Computed values

Crystal  Symmetry  System  Functional  Remark  Result  experimental value
ZrNI  Ama2  -  r2SCAN, of the electrons alone, at long wavelengths  -  birefringence 0.528; refractive index 2.363  -
MnHfTa2O6  Imm2, No. 44  -  r2SCAN+U  -  density 9.59 g/cm³; energy above competing phases 28 meV/atom  -
LiMn(TeO3)2  P21/c, No. 14  -  DFT-PBE  -  net moment 0.00 μB/atom  -
CsCdCl3  P4/mmm  -  DD-r2SCANH with spin-orbit coupling  -  computed band gap 5.86 eV  CsCdCl3 (P63/mmc): optical gap = 4.75 eV (optical absorption)
Ba2PbZrO5  Imm2, No. 44  -  DFT-HSE06  -  net moment 0.00 μB/atom  -
Li2ZnAl2S5  Pna21, No. 33  -  DFT-r2SCAN  -  density 2.46 g/cm³; energy above competing phases 25 meV/atom; cohesive energy 4.01 eV/atom  -
GaAlCO  P3m1  -  TPSS  doubtful  density of states within about 0.4 eV of the Fermi level 0.099 states/eV per atom  -
LaAlGe  I41md, No. 109  +2.4% biaxial strain in the (001) plane  revPBE+D3(BJ)  -  density of states within about 0.2 eV of the Fermi level 0.235 states/eV per atom; energy relative to the unstrained cell 11.15 meV/atom; mean in-plane stress, positive in tension 3.030 GPa  -